Nb₇B₆C₃ in Cmmm, no. 65 / DFT (r2SCAN) / E_f -0.77 eV/atom
MgHg₂Zn₂Te₅ in Imm2, no. 44 / r2SCAN+D3(BJ) (remark: doubtful: it includes the strain energy of another functional's geometry) / E_f -0.47 eV/atom
TlLaCdSe3 in Cmcm / r2SCAN+rVV10 / E_f -1.30 eV/atom
ZrSn₃Se₈ in Cm, no. 8 / r2SCAN+D3(BJ) / E_f -0.69 eV/atom
TiSiO₄ in P6₃mc, no. 186 / r2SCAN+rVV10 (remark: doubtful: it includes the strain energy of another functional's geometry) / E_f -3.10 eV/atom
Gd₅As₂O₁₀Cl in C2/m, no. 12 / DFT (r2SCAN) / E_f -3.07 eV/atom
Ti₅O in C2/m, no. 12 / DFT (r2SCAN) / E_f -1.01 eV/atom
MgBe₂P₂ in P3̄m1, no. 164 / DFT (r2SCAN) / E_f -0.58 eV/atom
La₂Pd₃Al₂ in Cmcm, no. 63 / DFT (r2SCAN) / E_f -0.88 eV/atom
VAuGa2 in P4/mmm / DFT (r2SCAN) / E_f -0.21 eV/atom
ZrTiSe2S2 in P2/m / SCAN+rVV10 (remark: doubtful: it includes the strain energy of another functional's geometry) / E_f -1.54 eV/atom
K₃PmDy₂O₆ in C2/m, no. 12 / DFT (r2SCAN) / E_f -2.98 eV/atom
C₂H₈BiGeNS₄ in P2₁, no. 4 / r2SCAN+rVV10 / E_f -0.31 eV/atom
ScGe₃ in Cmcm, no. 63 / hybrid DFT (HSE06) (remark: doubtful: it includes the strain energy of another functional's geometry) / E_f -0.40 eV/atom
Nb₅MoPt₂ in P4̄m2, no. 115 / GAM (remark: doubtful: it includes the strain energy of another functional's geometry) / E_f -0.24 eV/atom
Al₂Te₃ in Cc, no. 9 / r2SCAN+rVV10 / E_f -0.52 eV/atom; vs measured: Al2Te3 (phase not stated): formation enthalpy = -78 kcal/mol (298 K, combustion microbomb calorimetry)
Tl3Y(BO3)2 in P-3m1 / DFT (r2SCAN) / E_f -2.21 eV/atom
CeS₃ in P2₁/m, no. 11 / r2SCAN+rVV10 / E_f -1.56 eV/atom
Rh8Zn6Te in P4/mmm / DFT (r2SCAN) / E_f -0.38 eV/atom
CsLiCdO₂ in C2/m, no. 12 / DFT (r2SCAN) / E_f -1.47 eV/atom
PbVSbO6 in P312 / DFT (r2SCAN) / E_f -1.85 eV/atom
EuCo₄P₃ in P4/mmm, no. 123 / DFT-PBEsol / E_f -0.89 eV/atom
Heusler Co₂FeGe / r2SCANh / E_f -0.25 eV/atom; vs measured: formation enthalpy = -46 kJ/mol (at 298 K, by direct synthesis calorimetry)
HfSiSe in P4/nmm, no. 129 / DFT (r2SCAN) / E_f -1.10 eV/atom